Ga₂Ir₂MnPdTi₂ (P4̄m2, tetragonal); PET-OMat-S (machine-learned potential); bulk modulus 192 GPa
NbPd₈Ta₃ (C2/m, monoclinic); PET-MAD-S 1.6 (machine-learned potential); bulk modulus 194 GPa
Fe3CoSi4 (R3); DFT-r2SCAN; bulk modulus 222 GPa
LiSc8(NH)(NH2)3F20 (P1); DFT-r2SCAN; bulk modulus 34 GPa
Mg3NiRh2 (Cmmm); DFT-r2SCAN; bulk modulus 115 GPa
Mg2Ti3Pd17Au6 (P4/mmm); DFT-r2SCAN; bulk modulus 167 GPa
Pt₂ScSn (P6₃/mmc, hexagonal); DFT-r2SCAN; bulk modulus 159 GPa
δ-Cu₇In₃; DFT-r2SCAN; bulk modulus 118 GPa
U2RuC2 (I4/mmm); DFT-r2SCAN; bulk modulus 182 GPa
C₉H₁₆O₅Si₂ (C2/c, monoclinic); r²SCAN+rVV10; bulk modulus 12 GPa
AgI (F-43m); DFT-r2SCAN; bulk modulus 29 GPa; vs expt.: bulk modulus = 24.3 GPa (zincblende)
Au₂Ba₂Zn₃ (C2/m, monoclinic); DFT-r2SCAN; bulk modulus 50 GPa
N₃Sc₂Y (P2₁/m, monoclinic); MACE-MPA-0 (machine-learned potential); bulk modulus 186 GPa
Cu₄NbRu (F4̄3m, cubic); DFT-r2SCAN; bulk modulus 212 GPa
Cr5Se8 (C2/m); DFT-r2SCAN; bulk modulus 58 GPa
GaGeO₂ (R3m, rhombohedral); DFT-r2SCAN; bulk modulus 56 GPa
CdHf₂ (I4/mmm, tetragonal); DFT-r2SCAN; bulk modulus 94 GPa
C₁₂H₈CuI₂N₂O₄ (P2₁/c, monoclinic); r²SCAN+rVV10; bulk modulus 20 GPa
As₃Ga₅S₃ (Pmm2, orthorhombic); r²SCAN+rVV10; bulk modulus 54 GPa
Cs₃I₉Zr₂ (P6₃/mmc, hexagonal); r²SCAN+rVV10; bulk modulus 14 GPa
AlO₃Rh (P6₃/mmc, hexagonal); DFT-r2SCAN; bulk modulus 242 GPa
hexagonal pentamolybdenum trisilicide; DFT-r2SCAN; bulk modulus 250 GPa; vs expt.: Mo5Si3 (I4/mcm): bulk modulus = 242 GPa (single crystal, average of single-crystal elastic constants)
Co₂Ga₂IrNi₃ (P4̄m2, tetragonal); DFT (LDA); bulk modulus 240 GPa
(C₆H₁₀N₂)Cl₂ (P1̄, triclinic); r²SCAN+rVV10; bulk modulus 22 GPa
Ca2Pd2Ga (Immm); DFT-r2SCAN; bulk modulus 68 GPa
As₄Hf₂Ni₂Rh₂Ti (Pm, monoclinic); DFT-r2SCAN; bulk modulus 156 GPa
Au₃Ga₄SnSr₂ (P4̄m2, tetragonal); DFT-r2SCAN; bulk modulus 72 GPa
Al₂Ba₅Ge₇ (C2/m, monoclinic); DFT-r2SCAN; bulk modulus 41 GPa
cubic Hf3N4 (I-43d); PBE+D3; bulk modulus 237 GPa; vs expt.: bulk modulus = 227 GPa (cubic (c-Hf3N4))
C₁₁H₁₅Cl₂NO₂ (P2₁, monoclinic); r²SCAN+rVV10; bulk modulus 12 GPa
Al₂Co₅Ni (I4/mmm, tetragonal); PET-OMat-S (machine-learned potential); bulk modulus 170 GPa
molybdenum(VI) oxide (MoO₃) (Pbcm, orthorhombic); r²SCAN+U; bulk modulus 33 GPa